DFT-r2SCAN gives SrCe₂N₃ (P-3m1) (remark: the magnetic order is undecided) a largest atomic moment of 0.43 μB, a magnetisation of 0.11 T, a size of the spin polarisation at Fermi level of 91 % and a lead of parallel spins over the best other order of -0.1 meV per magnetic atom.

r²SCAN+rVV10 gives La₄C₂I₅ (C2/m) a volume of 32 Å³ per atom.

PBE0@PBE predicts that BaHgO2 (R-3m) (-1.5% biaxial strain in the (0001) plane) has a calculated band gap of 4.6 eV.

DFT-r2SCAN predicts that Au (ε_biax = -1.5% in the (110) plane) has a resistivity at 300 K of 3 μΩ cm. In experiments on unstrained Au (Fm-3m), the resistivity is 2.2 μΩ cm (bulk value).

a learned potential (on structures that it relaxed and DFT didn't) predicts that K₂Sn₂O₃ (R32) (ion: K, by: vacancy, directions: 1) has a migration barrier for K by vacancies along the easiest path, by a learned potential of 1.03 eV.

DFT-r2SCAN gives RbPtIrF6 (Pmmm) a density of 6.44 g/cm³, an energy above competing phases of 318 meV/atom and a cohesive energy of 3.68 eV/atom.

DFT-PBEsol predicts that GaAuPdSn (P3m1) has a lowest optical phonon at the zone centre (negative if imaginary) of 75.54 cm⁻¹.

DFT-r2SCAN predicts that pyrochlore Lu₂Rh₂O₇ has a net moment of 0.2 μB per atom.

a learned potential, Reuss's bound at 300 K, on a structure that the potential relaxed and DFT didn't gives layered LiVO2 (R-3m) a Reuss bulk modulus at 300 K by a learned potential of 118.4 GPa.

PBE+D3(BJ) gives a sheet of In₂PBr (Pmn2₁) (N = 2 layers) a cleavage energy of 0.2 J/m².

DFT-PBEsol predicts that Y2C (R-3m) has a lowest optical phonon at the zone centre (negative if imaginary) of 134.9 cm⁻¹, a resistivity from phonons at 300 K (in the basal plane) of 39.25 μΩ cm, a resistivity from phonons at 300 K (along c) of 104.8 μΩ cm, an electron-phonon coupling constant λ of 0.285 and an electrons' mean free path at 300 K of 4.110 nm. In the lab, it shows a resistivity of 217 μΩ cm (polycrystal, 300 K) and a resistivity of 446 μΩ cm (293 K).

DFT-HSE06 predicts that NaUO₃F (R3m) has a calculated least direct gap of 3.80 eV.

DFT-r2SCAN predicts that fcc Ca (Fm-3m) (ε_biax = -1% in the (111) plane) has a calculated band gap of 0.0 eV. When unstrained Ca (Fm-3m) is measured, the band gap is 0 eV (a metal, no gap).

G0W0 with the Wannier-Mott model (from r²SCAN) gives orthorhombic LiGaS₂ an energy of the lowest direct exciton by G0W0 and the Bethe-Salpeter equation of 4.79 eV.

DFT-r2SCAN predicts that TiTc₂ (I4/mmm) has a volume of 15 Å³ per atom.

DFT-PBE gives LaAgAuTl (F-43m) an energy of formation of -0.4 eV per atom.